r2SCAN predicts that BaTaO₂N (No. 99) has an ε∞ of 5.40, a lowest optical phonon frequency at Γ of 129 1/cm, a highest zone-centre vibrational frequency including the LO shift of 880 1/cm, a lowest IR-active phonon frequency of 129 1/cm and a zero-frequency birefringence of 2.37.

PBE+D3(BJ) gives a 2D sheet of ZnGeBr₆ (No. 146) (layer number N = 1) an energy of cleavage of 0.2 J/m².

r2SCAN predicts that Sc₂Au₃Zn (No. 12) (spin-unpolarized) has a crystallographic density Dx of 11.27 g/cm^3, a cohesion energy of 4.03 eV/atom and a density of states at the Fermi energy of 0.486 per eV per atom.

band alignment in G0W0 (on r2SCAN's bands) predicts that the (100) surface of ZnBeO2 (Pna21) has an E_vac − E_CBM (G0W0, most stable face) of 2.63 eV.

r2SCAN gives CsKAs₃ (No. 69) a calculated Kane energy at the minimum direct band gap of 0.64 eV.

PBEsol predicts that B3P2Sb (I-4m2) has a lowest q = 0 optical phonon frequency ν_opt (minus sign if imaginary) of 162.5 1/cm, an average lattice thermal conductivity at 300 K of 162.7 W/(m·K), a lattice thermal conductivity perpendicular to the c axis at 300 K of 204.6 W/(m·K) and an average κL at 300 K (isotopically pure) of 190.1 W/(m·K).

PET-OMAD-S+D3(BJ) (machine-learned potential) gives a sheet of CdCl2 (R-3m) (4 layers) an energy of cleavage of 0.3 J/m².

r2SCAN+rVV10 gives Cd₃SnSe₅ (No. 21) an electron DOS mass of 0.14 m_e, a lightest principal electron mass of 0.15 m_e, an effective electron mass mn* in the direction of largest mass of 0.16 m_e, an energy separation to the next conduction band at the CBM of 1.03 eV, a DOS effective mass md* for holes of 1.77 m_e and a lowest hole effective mass in any crystal direction of 1.01 m_e.

CHGNet 0.3.0 (machine-learned potential) predicts that alpha-Ti (pressure: 4.5 GPa) has a volume per atom of 17 Å3/atom. When Ti (P63/mmc) at ambient pressure is measured, the volume is 17.64 Å³/atom (diffraction).

r2SCAN predicts that Li₃BaMg (No. 8) has a volume per atom of 30 Å3/atom.

Vashishta (force field) predicts that zinc-blende InP (No. 216) (-2.4% axial strain in the [110] direction) has an E(ε) − E(0) of 3.891 meV atom⁻¹ and a σ (uniaxial, tension positive) of -2.046 GPa.

HSE06 predicts that CsH3 (P4/mmm) has a ΔEf of 0.0 eV/atom.

r2SCAN gives RuCuTi2 (P4/mmm) (on the lattice of RuCuAl2) a basal-plane resistivity scaling figure of merit (ρ0λ) of 10.05 10⁻¹⁶ Ω m² and a ρλ along the c-axis of 7.494 10⁻¹⁶ Ω m².

r2SCAN predicts that Mn2ZnAs2 (P42/nmc) has a magnetic moment of 0.0 μB per atom.

r2SCAN+U predicts that LiMgFeF₆ (No. 65) has a max. atomic moment of 4.07 μ_B, a magnetization of 0.00 T and an energy of the lowest non-ferromagnetic order relative to the ferromagnetic state of -5 meV per magnetic atom.

PET-OMAD-S (machine-learned potential) predicts that MoSi2-type Hf₂Cu has a volume per atom of 18 Å3/atom. Measurements on Hf2Cu (I4/mmm) find a volume of 18.64 Å³/atom (diffraction).

PBEsol gives CuS (Cm) an electrical resistivity of a square nanowire 8 nm wide at 300 K of 31.0 μΩ-cm.

r2SCAN+rVV10 gives Rb₂HfBr₆ (No. 186) a volume per atom of 33 Å3/atom.

LDA predicts that HfFeSi (No. 62) has a D(E) averaged from about 0.4 eV below to about 0.4 eV above EF of 0.539 states/eV per atom.

r2SCAN predicts that TlSr₂RuO₆ (No. 12) has a volume per atom of 14 Å3/atom.

LDA gives YNiSb (No. 216) (+1.5% axial strain in the [001] direction) an E(ε) − E(0) of 2.684 meV atom⁻¹ and a σ (uniaxial, tension positive) of 2.932 GPa.

r2SCAN+U gives Ca2La3Mn3O12 (P1) a max. atomic moment of 3.14 μ_B, a magnetization of 0.48 T, an absolute DOS spin polarization at EF of 100 % and an energy of the lowest non-ferromagnetic order relative to the ferromagnetic state of 13 meV per magnetic atom.

r2SCAN gives orthorhombic ZnGeN₂ a crystallographic density Dx of 6.07 g/cm^3, a decomposition energy ΔEd (compound minus competing phases) of -229 meV atom⁻¹ and a cohesion energy of 4.07 eV/atom.

r2SCANh gives AcCl₃ (No. 176) a ΔEf of -2.9 eV/atom.

a fit to the RPA's screening (on r2SCAN's bands) predicts that PbBrCl₃ (No. 11) has an inverse range of the dielectric screening of 1.19 Å⁻¹.

LDA gives LiThCuP₂ (No. 62) a crystallographic density Dx of 7.28 g/cm^3 and a density of states at the Fermi energy of 0.14 per eV per atom.

PBE gives TmB₃O₆ (No. 146) an elastic shear modulus of 77 GPa and an E of 199 GPa.

r2SCAN predicts that Cs₃GaF₆ (No. 87) (remark: without LO-TO splitting) has a highest Γ-point phonon frequency of 524 1/cm.

PBEsol+DMFT at 600 K with J = 0.45 eV gives La₂NiAlO₆ (No. 12) (j: 0.45, double counting: following, kelvin: 600) a proportion of states on the magnetic ions at the poorer edge of the DMFT band gap, defined as 0 if the gap is absent or set by a broad band of 50 %.

PBEsol gives KCu₂VSe₄ (No. 40) (biaxial ε∥ = -1%, (100) plane) (remark: doubtful) a CBM effective mass of 2.67 m_e.

PET-OMAD-S (machine-learned potential) predicts that Heusler ScPd₂Al (remark: without LO-TO splitting) has a highest Γ-point phonon frequency of 268 1/cm.

r2SCAN predicts that Cs₂Al₄O₇ (No. 12) has a volume per atom of 16 Å3/atom.